Computed values

When hexagonal close-packed Ti (biaxially strained by -2.4% in the (0001) plane) is calculated with DFT-PBEsol, the intrinsic resistivity at 300 K is 45.9 micro-ohm cm. In the lab, unstrained Ti (hexagonal, P63/mmc) shows a resistivity of 41.7 μΩ cm. When hcp Y (space group P63/mmc, hexagonal) (at 1.5 GPa) is calculated with DFT-r2SCAN, the intrinsic resistivity at 300 K is 61.3 micro-ohm cm. In experiments on Y (hcp, P63/mmc) at ambient pressure, the resistivity is 59.6 μΩ cm (298 K). We ran DFT-r2SCAN on Al3Pd2Sr (space group P6/mmm, hexagonal) and found that its intrinsic resistivity at 300 K is 19.4 micro-ohm cm. We ran DFT-PBEsol on InAgPd4Si (space group P4/mmm, tetragonal) and found that its intrinsic resistivity at 300 K is 9.1 micro-ohm cm. When B2 GaRu (at 4.5 GPa) is calculated with DFT-r2SCAN, the intrinsic resistivity at 300 K is 9.3 micro-ohm cm. We ran DFT-PBEsol on Al2CuNi (space group P4/mmm, tetragonal) (lattice fixed to that of RuCuAl2) and found that its intrinsic resistivity at 300 K is 9.3 micro-ohm cm. When LaIrSi3 (space group I4mm) (+2% biaxial strain in the (001) plane) is calculated with DFT-PBEsol, the intrinsic resistivity at 300 K is 28.1 micro-ohm cm. We ran DFT-r2SCAN on anti-CdI2-type Ta2C and found that its intrinsic resistivity at 300 K is 14.0 micro-ohm cm. Measurements on it find a resistivity of 49 μΩ cm (293 K). We ran DFT-r2SCAN on LiSb (space group P4/mmm, tetragonal) and found that its intrinsic resistivity at 300 K is 14.8 micro-ohm cm. We ran DFT-PBEsol on In4AuPtLi (space group P4/mmm, tetragonal) and found that its intrinsic resistivity at 300 K is 9.3 micro-ohm cm. When In (space group I4/mmm, tetragonal) (at 2 GPa) is calculated with DFT-r2SCAN (remark: doubtful: it relaxed to a cell whose proportions differ from the given one's by over 8%), the intrinsic resistivity at 300 K is 7.9 micro-ohm cm. When In (body-centered tetragonal, I4/mmm) at ambient pressure is measured, the resistivity is 8 μΩ cm (273 K). We ran DFT-r2SCAN on face-centered cubic Pt and found that its intrinsic resistivity at 300 K is 10.6 micro-ohm cm. Experiment gives it a resistivity of 9.83 μΩ cm (fcc, 273 K). When OsTa2 (space group I4/mmm, tetragonal) is calculated with DFT-PBEsol, the intrinsic resistivity at 300 K is 22.9 micro-ohm cm. We ran DFT-PBEsol on RuCaGe (space group P4/nmm, tetragonal) and found that its intrinsic resistivity at 300 K is 54.4 micro-ohm cm. When WTaN (space group P3m1, trigonal) is calculated with DFT-PBEsol, the intrinsic resistivity at 300 K is 35.5 micro-ohm cm. When NiTe (space group R3m, rhombohedral) is calculated with DFT-PBEsol, the intrinsic resistivity at 300 K is 24.2 micro-ohm cm. We ran DFT-r2SCAN on AuYSiH (space group P-3m1, trigonal) and found that its intrinsic resistivity at 300 K is 37.7 micro-ohm cm. When cubic TiC (at 3 GPa) is calculated with DFT-r2SCAN, the intrinsic resistivity at 300 K is 11.2 micro-ohm cm. As measured, TiC (Fm-3m) at ambient pressure has a resistivity of 58.8 μΩ cm (298 K). We ran DFT-PBEsol on L12 AlZr3 (at 2 GPa) and found that its intrinsic resistivity at 300 K is 30.2 micro-ohm cm. Measurements on AlZr3 (Pm-3m) at ambient pressure find a resistivity of 93 μΩ cm (293 K). When D022 TiAl3 (space group I4/mmm) (+1% uniaxial strain along [110]) is calculated with DFT-PBEsol, the intrinsic resistivity at 300 K is 10.5 micro-ohm cm. Experimentally, TiAl3 (I4/mmm) has a resistivity of 20 μΩ cm (film, approximate value). When NbTaCN (space group P3m1, trigonal) is calculated with DFT-PBEsol, the intrinsic resistivity at 300 K is 26.3 micro-ohm cm. When TaWCSi (space group P3m1, trigonal) (lattice fixed to that of WMoCSi) is calculated with DFT-PBEsol (remark: doubtful), the intrinsic resistivity at 300 K is 79.0 micro-ohm cm. We ran DFT-PBEsol on In2CdZr (space group P4/mmm, tetragonal) and found that its intrinsic resistivity at 300 K is 8.9 micro-ohm cm. We ran DFT-PBEsol on WMoGe (space group R3m) and found that its intrinsic resistivity at 300 K is 59.7 micro-ohm cm. When RuLiAs (space group P4/nmm, tetragonal) is calculated with DFT-PBEsol, the intrinsic resistivity at 300 K is 23.0 micro-ohm cm. When Ni3Si (space group Pm-3m, cubic) (at 3 GPa) is calculated with DFT-PBEsol (remark: doubtful), the intrinsic resistivity at 300 K is 34.5 micro-ohm cm. When Ni3Si (Pm-3m) at ambient pressure is measured, the resistivity is 80 μΩ cm (295 K, lower end of the range 80–90 quoted in a review's table). We ran DFT-r2SCAN on Al2AgTi (space group P4/mmm, tetragonal) and found that its intrinsic resistivity at 300 K is 26.9 micro-ohm cm. When Zr3TiN4 (space group Pm-3m) is calculated with DFT-PBEsol, the intrinsic resistivity at 300 K is 17.2 micro-ohm cm. We ran DFT-PBEsol on WC-type NbN (space group P-6m2) (-2% biaxial strain in the (11-20) plane) (remark: doubtful) and found that its intrinsic resistivity at 300 K is 23.3 micro-ohm cm. Measurements on unstrained NbN (cubic, Fm-3m) find a resistivity of 58 μΩ cm. We ran DFT-PBEsol on BaBi3 (space group Pm-3m) and found that its intrinsic resistivity at 300 K is 42.9 micro-ohm cm. In the lab, BaBi3 (P4/mmm) shows a resistivity of 160 μΩ cm (single crystal, 295 K, four-probe dc). When TaTi2C3 (space group P-3m1, trigonal) is calculated with DFT-PBEsol, the intrinsic resistivity at 300 K is 15.4 micro-ohm cm. We ran DFT-PBEsol on AlB2-type TaB2 (space group P6/mmm) (-3% biaxial strain in the (11-20) plane) (remark: doubtful) and found that its intrinsic resistivity at 300 K is 8.2 micro-ohm cm. Measurements on unstrained TaB2 (AlB2 type, P6/mmm) find a resistivity of 33 μΩ cm.